Computed values

At the HSEsol level, Mg2AuScO4 [P-3m1] shows a theoretical Eg of 3.11 eV. According to hybrid DFT (HSE06), Ag3Bi3NpS8 [R-3m] has a theoretical Eg of 1.10 eV. At the DFT (r2SCAN) level, Ni3In7 [Im-3m] shows a theoretical Eg of 0.00 eV. At the hybrid DFT (HSE06) level, Hf2ZrNi2Rh2As4 [Pm] shows a theoretical Eg of 0.00 eV. At the DFT (r2SCAN) level, Sr2GaN [Pnma] shows a theoretical Eg of 0.00 eV. According to r²SCAN+U, SrMo3O6(PO4)2 [P21/m] has a theoretical Eg of 1.93 eV. According to optB88-vdW, ordered K0.25Rb0.75SrBi [I4mm] (+1.2% biaxial strain in the (001) plane) has a theoretical Eg of 0.65 eV. At the hybrid DFT (HSE06) level, Ag2Mn2InS6 [C2/m] shows a theoretical Eg of 0.00 eV. At the RS-DDH level, ordered Sc0.75In0.125Ga0.125N [R3m] shows a theoretical Eg of 1.25 eV. At the hybrid DFT (HSE06) level, LaMnSbO6 [P312] shows a theoretical Eg of 4.34 eV. At the HSE06 with spin-orbit coupling level, BiScS3 [Fddd] shows a theoretical Eg of 1.65 eV. According to DFT (r2SCAN), pyrochlore Cu2Hg2SF6 has a theoretical Eg of 0.00 eV. According to DD-r²SCANH, h-boron nitride [P63/mmc] (+3% shear strain between [1-100] and [0001]) has a theoretical Eg of 6.73 eV. Measurements on unstrained BN (hexagonal (hBN), P63/mmc) find an optical gap of 5.9 eV (electron energy loss spectroscopy). According to QSGW, LiRuF6 [P312] has a theoretical Eg of 6.70 eV. According to DD-PBE0, CdSiF6 [R-3] (-1% biaxial strain in the (10-10) plane) has a theoretical Eg of 11.40 eV. At the r²SCAN+rVV10 level, Ga2Si3Se2 [P-3m1] shows a theoretical Eg of 1.13 eV. According to hybrid DFT (HSE06), V2Se3 [P-1] has a theoretical Eg of 0.69 eV. According to hybrid DFT (HSE06), OsTe2 [Pnnm] has a theoretical Eg of 1.12 eV. According to HISS, the (010) surface of InGa4AsSb4 [Cm] (6.5 Å film) has a theoretical Eg of 0.75 eV. According to r²SCAN+rVV10, LiCa3AlAs2Se2 [P21/c] has a theoretical Eg of 1.74 eV. At the hybrid DFT (HSE06) level, RbFe(SO4)2 [P-3] shows a theoretical Eg of 3.73 eV. At the hybrid DFT (HSE06) level, ordered ZnSn0.5Si0.5As0.5P1.5 [P1] shows a theoretical Eg of 1.89 eV. At the AK13 level, SiC [Imm2] (at 8 GPa) shows a theoretical Eg of 0.98 eV. In experiments on SiC (hexagonal, c = 1.5117 nm, P63mc) at ambient pressure, the band gap is 2.86 eV (300 K). At the hybrid DFT (HSE06) level, HfSnS4 [C2/m] shows a theoretical Eg of 0.91 eV. According to hybrid DFT (HSE06), C16H13BrN4O4S [P-1] has a theoretical Eg of 2.39 eV. According to DFT (r2SCAN), YPtGe [Pnma] has a theoretical Eg of 0.00 eV. At the hybrid DFT (HSE06) level, Ag3Ga2AlSeS5 [P1] shows a theoretical Eg of 2.41 eV. At the HLE17 level, PtNb2Se6 [C2/m] (at 3 GPa) shows a theoretical Eg of 0.00 eV. According to r²SCAN+rVV10, MnTaSe4 [P2/m] has a theoretical Eg of 0.00 eV. According to hybrid DFT (HSE06), ScTaIr2Sb2 [Pmn21] has a theoretical Eg of 1.28 eV. According to DFT (r2SCAN), K12WO6 [P-3] has a theoretical Eg of 0.00 eV. According to hybrid DFT (HSE06), B4PAs2Sb [R3m] (+0.5% biaxial strain in the (11-20) plane) has a theoretical Eg of 1.09 eV.